Computed values

## GdHO (space group Pnma)
DFT (r2SCAN) results
shear modulus: 67 GPa
modulus of elasticity in tension: 168 GPa

## BaIn3Bi4 (space group C2/m)
r2SCAN+rVV10 results
DOS at EF with SOC: 0.44 per eV per atom

## Fd-3m CoCr2O4(111) on R-3m RbErO2(0001)
r2SCAN+rVV10 results
interface separation energy: 0.29 J/m^2
minimum atom–atom distance between film and substrate: 2.89 Å
potential step due to the interface dipole: 3.06 eV

## Al1 Be1 La3 S7 (space group P6_3), beryllium-site vacancy (V_Be)
hybrid DFT (HSE06) results
remark: further charges may be stable
transition level ε(+4/+2) measured from the VBM: 0.58 eV
transition level ε(+4/+2) measured down from the CBM: 2.43 eV
transition level ε(+2/0) measured from the VBM: 0.93 eV
transition level ε(+2/0) measured down from the CBM: 2.08 eV
transition level ε(0/−2) measured from the VBM: 1.27 eV
transition level ε(0/−2) measured down from the CBM: 1.74 eV

## CsPt2Se3 (space group R-3m), electrons
r2SCAN+SOC results
remark: The undoped crystal's own electrons and holes change the coefficient by 10 μV/K or more up to 10¹⁸ per cm³ at 900 K, and the second set's often at heavier doping and lower temperature too. Those values hang on the gap, and on giving electrons and holes the same relaxation time. r2SCAN usually makes a gap too narrow. HSE06 gives these bands a gap of 1.59 eV
S (900 K, doping 1e+18 cm⁻³): -578 μV K⁻¹
S (900 K, doping 1e+19 cm⁻³): -446 μV K⁻¹
S (900 K, doping 1e+20 cm⁻³): -254 μV K⁻¹
S (900 K, doping 1e+21 cm⁻³): -85 μV K⁻¹

## Na1 O3 V1 (space group Amm2)
r2SCAN+U results
computed band gap Eg: 2.17 eV
experimental value: Na1 O3 V1 (C2/c): band gap = 3.1 eV (powder, 295 K, diffuse reflectance)

## (11-20) As2 B4 P1 Sb1 surface (space group R3m), 8.5 Å film
r2SCAN+rVV10 results
VBM depth below vacuum: 5.23 eV

## double perovskite Ba2ZnMoO6, fluorine on the oxygen site (F_O), in the growth that favours it most
r2SCAN with HSE06 band edges results
remark: further charges may be stable
charge-state +1 formation energy (EF at the VB maximum): -2.55 eV
charge-state 0 formation energy (EF at the VB maximum): 0.36 eV

## zinc-blende ZnS (space group F-43m), interstitial sulfur (S_i), in the growth that favours it most
r2SCAN with HSE06 band edges results
defect formation energy E^f for a mid-gap Fermi level: 2.52 eV

## UPt4Au (space group F-43m)
DFT (r2SCAN) results
energy above the hull (EAH): 0.0 meV/atom
crystal binding energy relative to isolated atoms: 5.95 eV/atom
volumetric mass density: 18.83 g/cm3
formation energy with SOC: -0.663 eV/atom

## (010) Au1 Ni1 Zn3 surface (space group P2_1/m), 7.3 Å film
DFT-PBEsol results
DOS within ~0.2 eV of EF: 0.385 states/eV per atom

## NiCu6Al (space group P4/mmm), Ag substituting for Cu (next to 2 Al, 8 Cu and 2 Ni), 1 in 24
hybrid DFT (HSE06) results
DOS within ~0.4 eV of EF: 0.280 states/eV per atom

## In2 Te4 Zn1 (space group I-42m)
DFT (r2SCAN) results
non-SOC r2SCAN band gap: 1.12 eV
experimental value: In2 Te4 Zn1 (I-4): band gap = 1.4 eV (roughly, a direct gap, at an unstated temperature, by optical absorption)

## Rb2CaMgSb2 (space group P-4m2), +1% uniaxial strain along [001], other dimensions held
PBEsol+D3 results
remark: doubtful
direction-averaged hole mass mh (harmonic mean): 0.820 m_e

## MgCdTeSe (space group I212121)
r2SCAN+rVV10 shifted to the HSE06 gap results
computed absorption edge offset above Eg: 0.07 eV
energy at which direct absorption first reaches 10 per micrometre: 3.56 eV
direct absorption coefficient at 589 nm: 0.00 per μm
η_max of an ideal 0.5 μm thick solar cell (direct transitions only): 16.8 %

## Al4 Cu3 Ga1 Y2 (space group P-4m2)
DFT (r2SCAN) results
real permittivity ε′ at 633 nm: 2.2
ε2 at 633 nm: 14

## S3 Sr1 (space group P-42_1m)
DFT (r2SCAN) results
remark: without LO-TO splitting
highest-frequency Γ mode without LO–TO splitting: 465 cm-1

## (001) Ca2 Cd1 O3 surface (space group Cmcm)
DFT (r2SCAN) results
specific surface energy: 0.67 J/m^2

## Mg3HgO4 (space group Pmn21), at 600 K
DFT (r2SCAN) results
ω at 50% κph accumulation (100 nm grains): 171 cm-1
ω at 90% κph accumulation (100 nm grains): 301 cm-1

## Al1 F6 Fe1 In1 (space group C2)
r2SCAN+U results
me*[010]: 1.4 m_e
me* (2° from [101]): 1.8 m_e
me* (5° from [10−1]): 2.5 m_e

## Fe4 Sc1 Ti1 (space group F-43m)
PET-OMat-S (machine-learned potential) results
minimum optical phonon frequency ω_min at the Γ point (imaginary modes negative): 184.4 cm-1

## Al2 Cu1 Ir1 (space group P4/mmm)
GAM results
atomic volume: 13.5 Å³ per atom

## BiMnO4 (space group I41/a)
hybrid DFT (HSE06) results
computed band gap Eg: 2.14 eV

## Bi4MnFe3O12 (space group P1)
r2SCAN+U results
elastic stiffness constant C45: -1.4 GPa
elastic stiffness constant C46: 0.7 GPa
elastic stiffness constant C56: 16.2 GPa

## Al5 Mg1 Pt1 (space group P4/mmm), gallium on the aluminum site (Ga_Al) (11-fold site), 1 in 20
DFT (r2SCAN) results
lattice constant a: 4.219 Å
unit cell dimension c: 6.788 Å
mean distance between the dopant and its 11 nearest neighbours: 2.858 Å
relative variation of the volume per atom: 0.024 %

## Al2 Ga1 Zn5 (space group Immm)
DFT (r2SCAN) results
reflectance at a wavelength of 450 nm: 90 %
reflectance at a wavelength of 550 nm: 90 %
reflectance at a wavelength of 633 nm: 90 %
reflectance at a wavelength of 650 nm: 90 %

## SrCd5Se6 (space group C2/m)
MS-B86bl results
E_f: -0.69 eV/atom

## ZnGa2SiAs4 (space group I-42m), Si vacancy, in the growth that favours it most
r2SCAN with HSE06 band edges results
defect formation energy E^f for a mid-gap Fermi level: 2.27 eV

## Zn2SeS (space group R3m), holes
HSE06+SOC results
maximum S²σ/τ at 300 K for abs(S) ≥ 100 μV/K: 4.4 ×10¹⁰ W/(m K² s)
maximum S²σ/τ at 600 K for abs(S) ≥ 100 μV/K: 20 ×10¹⁰ W/(m K² s)

## Li3 O10 V5 (space group P1)
r2SCAN+U results
computed band gap Eg: 0.61 eV

## Hg3PuTe2F6 (space group C2/m)
r2SCAN+rVV10 results
NV (300 K): 6.9e+19 cm⁻³
energy separation to the next valence band of the same spin: 0.03 eV
magnitude of the VBM offset between spin channels: 0.05 eV

## Sc2Ru5GaSi2 (space group P4/mbm), dilute B solute on Si's site
DFT (r2SCAN) results
remark: with a chemical potential of -1.9 eV for the replaced atom
solution energy relative to the elemental solute: -1.19 eV